LiTlZrF<sub>6</sub> (space group P312, No. 149), under biaxial strain of +3% in the (0001) plane
functional: AM05
atomic volume: 18 Å³ per atom

NiAs-type IrSn
functional: r²SCAN
atomic volume: 19 Å³ per atom
lab value: volume 19.05 Å³/atom (diffraction)

BaGa2I6 (space group R3)
functional: r2SCAN+rVV10
atomic volume: 43 Å³ per atom

calcium neptunate (CaNpO<sub>4</sub>) (space group C2/m, No. 12)
functional: r2SCAN+rVV10
atomic volume: 13 Å³ per atom

ordered Si<sub>0.5</sub>Ge<sub>0.375</sub>Sn<sub>0.125</sub> (space group Cmm2, No. 35)
functional: MACE-MPA-0 (machine-learned potential)
atomic volume: 23 Å³ per atom

C<sub>24</sub>H<sub>12</sub>B<sub>2</sub>N<sub>4</sub>S<sub>4</sub> (space group P-1, No. 2)
functional: DFT-LDA
atomic volume: 11 Å³ per atom
lab value: volume 12.65 Å³/atom (173 K, diffraction)

BaY<sub>2</sub>In<sub>2</sub> (space group P4/mbm, No. 127)
functional: r²SCAN
atomic volume: 31 Å³ per atom

Nb<sub>2</sub>SiS (space group Pmm2, No. 25)
functional: r²SCAN
atomic volume: 16 Å³ per atom

CsRbAu<sub>2</sub>Te<sub>2</sub>Se<sub>4</sub> (space group C2, No. 5), [100] axis strained uniaxially by +1%
functional: r²SCAN
atomic volume: 34 Å³ per atom

PtNi<sub>4</sub>Al<sub>5</sub> (space group P4/m, No. 83), under biaxial strain of -2% in the (001) plane
functional: SevenNet-l3i5 (machine-learned potential)
atomic volume: 13 Å³ per atom

W<sub>3</sub>Ag (space group Cmmm, No. 65)
functional: DFT-LDA
atomic volume: 16 Å³ per atom

Sr<sub>2</sub>RuNbO<sub>6</sub> (space group I4/m, No. 87)
functional: r²SCAN
atomic volume: 13 Å³ per atom

Sc<sub>2</sub>IrPtAl<sub>4</sub> (space group Amm2, No. 38)
functional: r²SCAN
atomic volume: 17 Å³ per atom

InBi (space group F-43m)
functional: r²SCAN
atomic volume: 39 Å³ per atom
lab value: InBi (P4/nmm): volume 29.88 Å³/atom (diffraction)

ScFeGe<sub>2</sub> (space group Pbam, No. 55)
functional: r²SCAN
atomic volume: 16 Å³ per atom

ZrSi2 (space group Cmcm)
functional: DFT-LDA
atomic volume: 16 Å³ per atom
lab value: volume 16.71 Å³/atom (diffraction)